amorphous C78B9Si8N5 at 3.133 g/cm³ by r2SCAN+rVV10 (remark: a learned potential made the glass; the glass is under strong stress) -> Cahill-Pohl minimum thermal conductivity at 300 K 1.9 W/(m K), Cahill-Pohl minimum thermal conductivity at high temperature 4.7 W/(m K), longitudinal speed of sound 14.1 km/s, transverse speed of sound 8.58 km/s
LiYBr4 [P2/m] by r2SCAN+rVV10 -> electron mass (along b) 0.46 m_e, electron mass (at 2° from [101]) 1.4 m_e, electron mass (along [10−1]) 20 m_e
TlCuZrF7 [Cmcm] by r2SCAN+U -> electrons per atom (filled shells, Zr 4d) 1.5, band centre from the valence band top (filled shells, Zr 4d) -3.86 eV, electrons per atom (filled shells, F 2p) 5.6, band centre from the valence band top (filled shells, F 2p) -2.85 eV
MgCd2Se2Te [Cmc2_1] by DFT-PBEsol -> lowest optical phonon at the zone centre (negative if imaginary) 25.46 cm⁻¹, mean lattice thermal conductivity at 300 K 2.952 W/(m K), mean lattice thermal conductivity at 300 K with a single isotope of each element 3.000 W/(m K)
Li2Sr2AsP [P-6m2] by DFT (r2SCAN) -> formation energy -1.2 eV per atom
CuVO4 [Imma], holes by r2SCAN+SOC (remark: The undoped crystal's own electrons and holes change the coefficient by 10 μV/K or more up to 10¹⁹ per cm³ at 600 K and up to 10²⁰ at 900 K, and the second set's often at heavier doping and lower temperature too. Those values hang on the gap, and on giving electrons and holes the same relaxation time. r2SCAN usually makes a gap too narrow. HSE06 gives these bands a gap of 1.88 eV) -> Seebeck coefficient at 900 K (doping 1e+18 per cm³) 76 μV/K, Seebeck coefficient at 900 K (doping 1e+19 per cm³) 94 μV/K, Seebeck coefficient at 900 K (doping 1e+20 per cm³) 223 μV/K, Seebeck coefficient at 900 K (doping 1e+21 per cm³) 194 μV/K
LaCo2PaO6 [R-3] by r2SCAN+U shifted to the HSE06 gap -> onset of direct absorption at 1 per μm 4.36 eV, computed onset above band gap 0.31 eV, onset of direct absorption at 10 per μm 4.93 eV, direct absorption at 589 nm 0.00 per μm, efficiency of an ideal solar cell 0.5 μm thick by direct absorption 0.0 %
RbAgH2Cl4 [I222] by r2SCAN+rVV10 -> electrons per atom (filled shells, Cl 3p) 5.5, band centre from the valence band top (filled shells, Cl 3p) -2.44 eV
CuSeO4·H2O [P-1] by DFT (r2SCAN) -> volume 11 Å³ per atom [lab value: volume 10.67 Å³/atom (diffraction)]
NiPtCu [Imm2] by r2SCAN+SOC -> orbital moments (spins along c, Pt) 0.050 μB
ordered Cs0.2Rb0.8F [C2/m] by DFT (r2SCAN) (remark: doubtful) -> hole mass (harmonic mean over directions) 4.145 m_e
WNiB2 [Amm2] by linear response in r2SCAN -> electron-phonon coupling λ 0.60
ordered Sr0.5Ca0.5Ag2 [Imm2] by DFT (r2SCAN) -> quadrupole coupling size (Ca) 0.181 MHz, highest NQR line (Ca) 0.039 MHz
La2U2Se9 [Pmma] by r2SCAN+rVV10 -> electrons per atom (filled shells, La 5d) 1.8, electrons per atom (filled shells, La 4f) 0.2, band centre from the Fermi level (filled shells, La 4f) -1.86 eV, electrons per atom (filled shells, U 6d) 2.5, electrons per atom (filled shells, U 5f) 2.8, band centre from the Fermi level (filled shells, U 5f) -0.95 eV
NdFe12B6 [R-3m] by DFT (r2SCAN) -> states at the Fermi level per eV per atom of its element (Nd 5d) 0.56, states at the Fermi level per eV per atom of its element (Fe 3d) 0.70, states at the Fermi level per eV per atom of its element (B 2p) 0.22
TaZrInGa [P4mm] by hybrid DFT (HSE06) -> computed band gap 0.0 eV
Zr3NiRhIrAl3 [P-6] by DFT (r2SCAN) -> unscreened plasma energy of free electrons 3.38 eV, least unscreened plasma energy over polarisations 1.79 eV, lowest plasmon 16.62 eV, sunlight absorbed by an opaque piece 42 %, daylight through a 10 nm film 16 %, width of hyperbolic range 0.00 eV
CdSiN2 [Pna2_1] by DFT (r2SCAN) -> vibrational free energy (50 K) 86 meV/atom, vibrational free energy (100 K) 85 meV/atom, vibrational free energy (200 K) 77 meV/atom, vibrational free energy (298 K) 63 meV/atom, vibrational free energy (600 K) -12 meV/atom, vibrational free energy (1000 K) -163 meV/atom
La8PtSn2 [C2/m] by DFT (r2SCAN) -> elastic constant (C44) 22.1 GPa, elastic constant (C55) 11.3 GPa, elastic constant (C66) 22.9 GPa, elastic constant (C15) -4.0 GPa, elastic constant (C25) 3.9 GPa, elastic constant (C35) -7.3 GPa
Li2BaMg2Si2 [R-3m] by DFT-PBEsol -> lattice constant a 4.532 Å, lattice constant c 25.87 Å, density 2.772 g/cm³, mean distance to the nearest neighbour 2.791 Å, shortest distance between two atoms 2.621 Å [lab value: a = 4.578, c = 26.052 Å (293 K, diffraction)]
SbP3Se6 [P21/m] by N12-SX -> computed smallest direct gap 0.810 eV
PdGeTe3 [C2/m] by r2SCAN+rVV10 -> elastic constant (C11) 32.4 GPa, elastic constant (C12) 12.6 GPa, elastic constant (C13) 13.1 GPa, elastic constant (C22) 102 GPa, elastic constant (C23) 18.7 GPa, elastic constant (C33) 28.3 GPa
RbV3Sb5 [P6/mmm] by r2SCAN+rVV10 -> electrons per atom (filled shells, Rb 4p) 6.0, band centre from the Fermi level (filled shells, Rb 4p) -12.59 eV, electrons per atom (filled shells, V 3d) 4.0, band centre from the Fermi level (filled shells, V 3d) -1.96 eV, electrons per atom (filled shells, Sb 5s) 1.7, band centre from the Fermi level (filled shells, Sb 5s) -9.64 eV
BaGa2Si2 [Cmcm] by hybrid DFT (HSE06) -> computed band gap 0.0 eV